DFT results

IrK2Li3O6 in C2/m by HSE06 → theoretical direct band gap 1.25 eV
SrMnSn in P4/nmm by HSE06 → theoretical direct band gap 0.20 eV
Cd5Sn3Ge2N10 in Pna21 by HSE06 → theoretical direct band gap 1.32 eV, theoretical energy gap including spin-orbit interaction 1.32 eV
Sr(SH)2 in P-3m1 by HSE06 → theoretical direct band gap 4.83 eV, theoretical energy gap including spin-orbit interaction 4.53 eV
F7GaGe in P2_1/c by r²SCAN+rVV10 → theoretical direct band gap 4.82 eV
FeGaO6Sb in C2/c by HSE06 → theoretical direct band gap 1.81 eV, theoretical energy gap including spin-orbit interaction 1.62 eV
BeEuGd2O5 in P2_1/c by HSE06 → theoretical direct band gap 2.75 eV
InMg2N4P in Pmn2_1 by HSE06 → theoretical direct band gap 3.24 eV, theoretical energy gap including spin-orbit interaction 3.21 eV
BaPm2PdO5 in P4/mbm by HSE06 (remark: 4f levels left out) → theoretical direct band gap 4.15 eV
BiCeNSe2 in P4/nmm by HSE06 → theoretical direct band gap 1.01 eV, theoretical energy gap including spin-orbit interaction 0.36 eV, theoretical smallest direct gap including spin–orbit coupling (SOC) 0.36 eV
rock-salt germanium monosulfide in Fm-3m by HSE06 → theoretical direct band gap 0.08 eV, theoretical energy gap including spin-orbit interaction 0.06 eV, theoretical smallest direct gap including spin–orbit coupling (SOC) 0.06 eV [lab value: GeS (Pnma): smallest direct gap 1.59 eV (single crystal, 295 K, photoreflectance); GeS (orthorhombic, Pnma): band gap 1.65 eV (direct)]
La3N3Se2Si in R-3 by HSE06 → theoretical direct band gap 3.13 eV, theoretical energy gap including spin-orbit interaction 3.10 eV
TaCl4F in I-4 by HSE06 → theoretical direct band gap 4.35 eV, theoretical energy gap including spin-orbit interaction 4.24 eV, theoretical smallest direct gap including spin–orbit coupling (SOC) 4.24 eV
LiTaSiO5 in P21/c by r2SCAN → theoretical direct band gap 4.42 eV, theoretical energy gap including spin-orbit interaction 4.37 eV
BeN2Sr2 in I4/mmm by HSE06 → theoretical direct band gap 1.83 eV
Bi2PoSe2 in R-3m by HSE06+D3 → theoretical direct band gap 0.67 eV, density ρ 8.82 g/cm3, formation energy with respect to competing phases 82 meV atom⁻¹